{"compound": "Mn17Fe13O40", "space_group": "P-1", "method": "r2SCAN+U", "bulk modulus B0 [GPa]": 168}
{"compound": "Mn2Ge", "space_group": "P63/mmc", "method": "r²SCAN", "max. phonon frequency [cm-1]": 282, "phonon band centre [cm-1]": 166, "Debye characteristic temperature from the first moment of the phonon spectrum [K]": 318, "widest phononic band gap [cm-1]": 0, "ZPVE [meV/atom]": 30.8, "specific heat at constant volume at 298 K [J g⁻¹ K⁻¹]": 0.386}
{"compound": "Mg₇Bi", "space_group": "P6̄m2", "method": "r²SCAN", "electric field gradient Vzz at Bi [×10²¹ V/m²]": 14.4, "asymmetry parameter of the electric field gradient at Bi": 0.00, "absolute value of eQV_zz/h at the bismuth nucleus [MHz]": 147, "Bi NQR frequency ν_NQR (highest line) [MHz]": 24.5}
{"compound": "STO", "space_group": "Imma", "system": "(121) slab, O-terminated, with SrTiO beneath", "method": "r²SCAN", "perpendicular relaxation of the outermost oxygen atoms away from the slab's central plane [Å]": -0.27}
{"compound": "NdMn4Al8", "space_group": "I4/mmm", "method": "r²SCAN", "worst-axis ρ0λ [×10⁻¹⁶ Ω m²]": 33.6}
{"compound": "Cl interstitial at the PtSi(110)/Si(111) interface", "system": "sheet concentration of 1.3×10¹⁴ atoms/cm²", "method": "HSE", "remark": "another sort of site lies lower; a lone dopant may differ; an idealized interface; the same calculation in r2SCAN failed its lab check", "interfacial segregation energy (Si bulk reference) [eV]": -2.58, "ΔE_seg (PtSi bulk → interface) [eV]": -5.50, "energy to move the dopant from the silicon interior to the PtSi interior [eV]": 2.92, "Schottky barrier height change for electrons relative to the clean interface [eV]": 0.00}
{"compound": "SbSiTe₃", "space_group": "R3̄", "method": "r2SCAN+rVV10 and r2SCAN", "strongest IR peak position [cm-1]": 86, "integrated intensity of the strongest infrared absorption band [km/mol]": 804, "total IR intensity [km/mol]": 1976, "maximum polar-mode LO frequency ωLO [cm-1]": 352}
{"compound": "NiPt2Cu", "space_group": "R-3m", "method": "r²SCAN", "bulk modulus B0 [GPa]": 219}
{"compound": "Ga₂TeSe₂", "space_group": "I4₁md", "system": "Te interstitial", "method": "r2SCAN+rVV10 with HSE06 band edges", "remark": "further charges may be stable", "ZPL position for electron capture by a center of charge +2 [eV]": 2.00, "reorganization energy for electron capture by the q = +2 defect [eV]": 0.75, "mean phonon energy Eph for capture of an electron by the +2 charge state [meV]": 12, "lower bound to the Huang-Rhys S factor for electron capture at a centre in charge state +2": 61.3, "classical electron capture barrier for charge state +2 [eV]": 0.52, "Eem (radiative e⁻ capture, initial charge +2) [eV]": 1.25}
{"compound": "lead monoxide", "space_group": "P6₃mc", "method": "HSE", "calculated band gap [eV]": 2.38, "lab value": "PbO (P4/nmm): band gap 1.94 eV (300 K, optical absorption)"}
{"compound": "ZrZnInGa", "space_group": "Pmmm", "method": "r²SCAN", "avg. Bader vol. (Zr) [Å3]": 15.7, "avg. Bader vol. (Zn) [Å3]": 16.9, "avg. Bader vol. (In) [Å3]": 21.1, "avg. Bader vol. (Ga) [Å3]": 19.4}
{"compound": "RbAg₂HfF₈", "space_group": "C2/m", "method": "r²SCAN", "abs(m_spin) on Ag (SOC) [μB]": 0.29, "total spin magnetic moment with spin-orbit coupling [μB per formula unit]": 0.98}